| Formula | Space group | Case | Method | Remark | Highest optical phonon frequency at Γ [cm-1] | lab value |
|---|---|---|---|---|---|---|
| cubic cobalt monogermanide | - | - | DFT-r2SCAN | without LO-TO splitting | 296 | - |
| Mo8Ti | I4/mmm | - | DFT-PBEsol | without LO-TO splitting | 284 | - |
| PdCoPt4 | Pmmm | - | SevenNet-l3i5 (machine-learned potential) | without LO-TO splitting | 187 | - |
| CoMoPbRh5 | Pmmm | fixed MoCoRh5Ga cell | DFT-PBEsol | without LO-TO splitting | 285 | - |
| Li4CaSb2 | R-3m | - | PET-OMat-S+D3(BJ) (machine-learned potential) | without LO-TO splitting | 424 | - |
| TiMoPd | P4/nmm | - | DFT-r2SCAN | without LO-TO splitting | 289 | - |
| rhombohedral lanthanum gallate | R-3c | - | r²SCANh | without LO-TO splitting | 734 | - |
| Cl2Hg3Se2 | I213 | - | r²SCAN+rVV10 | without LO-TO splitting | 221 | - |
| Cl6Mg2Pb | P-31m | - | DFT-PBEsol | without LO-TO splitting | 288 | - |
| AlSe | R-3m | - | DFT (LDA) | without LO-TO splitting | 460 | - |
| Pb3Te4Zn | C2/m | - | GFN1-xTB (tight binding) | without LO-TO splitting | 154 | - |
| AsPSnZn | I212121 | - | PET-MAD-S 1.6 (machine-learned potential) | without LO-TO splitting | 320 | - |
| B4V3 | Immm | +2% [100] uniaxial strain | DFT-HSE06 | without LO-TO splitting | 929 | - |
| WOCl4 (tungsten oxytetrachloride) | I4 | - | r²SCAN+D3 | D3 may have made this false; without LO-TO splitting | 826 | - |
| CrF6GeIn | P3 | -1.5% [11-20] uniaxial strain | r²SCAN+rVV10 | doubtful; without LO-TO splitting | 579 | - |
| RuAuZnSn | F-43m | - | MACE-MPA-0 (machine-learned potential) | without LO-TO splitting | 152 | - |
| SiSn | P63mc | at p = 1 GPa | DFT-PBEsol | without LO-TO splitting | 349 | - |
| LaPdRuY | F-43m | - | PET-OMat-S (machine-learned potential) | without LO-TO splitting | 147 | - |
| Nb2V | I4/mmm | fixed VMo2 cell | HISS | without LO-TO splitting | 254 | - |
| CN2O2Tm2 | P-3m1 | - | DFT-r2SCAN | without LO-TO splitting | 2145 | - |
| AgAl2CuSe4 | I-42m | - | vdW-DF-cx | without LO-TO splitting | 385 | - |
| Al2LaMgPt2 | P-3m1 | - | DFT-PBEsol | without LO-TO splitting | 339 | - |
| Mn7Ni | Pmmm | - | MACE-MPA-0 (machine-learned potential) | without LO-TO splitting | 220 | - |
| SiGe9 | I-4m2 | +1.6% uniaxial strain along [110], other dimensions held | DFT-r2SCAN | without LO-TO splitting | 391 | - |
| Al2Ca2Cd3Ga2Zn | C2 | under +2.25% shear between [001] and [010] | SevenNet-0 (machine-learned potential) | without LO-TO splitting | 242 | - |
| Ag5Cl2PS4 | Amm2 | - | DFT-r2SCAN | without LO-TO splitting | 510 | - |
| MgRh5 | R32 | - | DFT-r2SCAN | without LO-TO splitting | 327 | - |
| Ba2Ag2AsP | P-6m2 | - | PET-MAD-S 1.6 (machine-learned potential) | without LO-TO splitting | 190 | - |
| Zr3Ta3SiAs2 | P-62m | - | DFT-PBEsol | without LO-TO splitting | 449 | - |
| CuSbU | P63/mmc | - | MACE-MPA-0 (machine-learned potential) | without LO-TO splitting | 120 | - |
| WS2 (tungsten disulfide) | P-6m2 | - | r²SCAN+rVV10 | without LO-TO splitting | 439 | WS2 (P63/mmc): highest zone-centre phonon 438 cm⁻¹ (at 300 K, by infrared reflectance, on a pressed pellet) |
| Au2Ga | Fm-3m | - | DFT-PBEsol | without LO-TO splitting | 181 | - |